Simulation summary

r2SCAN meta-GGA predicts that RhRuYSi₂ (space group #119) has a number of electrons in occupied 3p states per Si atom of 2.8 and a centre of gravity of the occupied Si 3p states with respect to the Fermi energy of -3.83 eV.

r2SCAN meta-GGA predicts that In₆AgCa (space group #65) has a first-neighbor distance r(Ag–In) of 2.88 Å, a shortest In–In distance of 3.04 Å and a first-neighbor distance r(Ca–In) of 3.31 Å.

r2SCAN+rVV10 predicts that C6H12BNO6 (space group C2221) has a mean net atomic charge of C from Bader analysis of 0.72 e, a mean net atomic charge of H from Bader analysis of 0.20 e, a mean net atomic charge of B from Bader analysis of 2.42 e, a mean net atomic charge of O from Bader analysis of -1.33 e and a mean net atomic charge of N from Bader analysis of -1.16 e.

r2SCAN+rVV10 predicts that InLa₃S₆ (space group #148) has a cell volume per atom of 27.9 Å^3/atom. Measurements on InLa3S6 (P21212) find a volume of 24.05 Å³/atom (diffraction).

HSE06 hybrid DFT predicts that interstitial Ru in amorphous HfSiO4 (mean over sites) (remark: this method missed its lab check; a learned potential made the glass) has a +3 → +2 charge transition level above the valence band top, atoms fixed in the relaxed structure of charge state +3 of 2.71 eV, a vertical trap depth below the conduction band edge for q = +3 → +2 of 3.23 eV, a +2 → +1 charge transition level above the valence band top, atoms fixed in the relaxed structure of charge state +2 of 4.12 eV, a vertical trap depth below the conduction band edge for q = +2 → +1 of 1.83 eV, a +1 → +2 charge transition level above the valence band top, atoms fixed in the relaxed structure of charge state +1 of 1.40 eV and a vertical trap depth below the conduction band edge for q = +1 → +2 of 4.54 eV.

r2SCAN meta-GGA gives CuCsC₂ (space group #131) a B0 of 30 GPa.

r2SCAN meta-GGA gives Sc4Mn2Cu3C3 (space group C2/c) a Sc 3d projected DOS at the Fermi level (states/eV per Sc atom) of 0.41, a Mn 3d projected DOS at the Fermi level (states/eV per Mn atom) of 0.36, a Cu 3d projected DOS at the Fermi level (states/eV per Cu atom) of 0.059 and a C 2p projected DOS at the Fermi level (states/eV per C atom) of 0.17.

r2SCAN+rVV10 gives amorphous Al₀.₅Hf₀.₅Ox (remark: a learned potential made the glass; this method failed its lab check; its conductivities tend to be low) an Allen-Feldman thermal conductivity at 600 K of 1.12 W/m·K.

r2SCAN+rVV10 gives a Td-MoTe₂ contact to platinum disulfide monolayer a Wad (unrelaxed) of 0.311 J/m^2, an out-of-plane spacing between the 2D layer and the electrode of 3.109 Å, a WF of the contact of 4.792 eV and a change in vacuum level upon adsorption of the 2D material of 0.225 eV.

r2SCAN meta-GGA gives PdZrB (space group #47) an E_f of -0.90 eV/atom.

HSE06 hybrid DFT gives BiBaPO₆ (space group #149) a calculated Eg^dir of 3.200 eV.

PET-OMat-S (machine-learned potential) predicts that Ta2TiGeSi5 (space group C2) (remark: without LO-TO splitting) has a highest phonon wavenumber at q = 0 (without LO–TO splitting) of 380 cm⁻¹.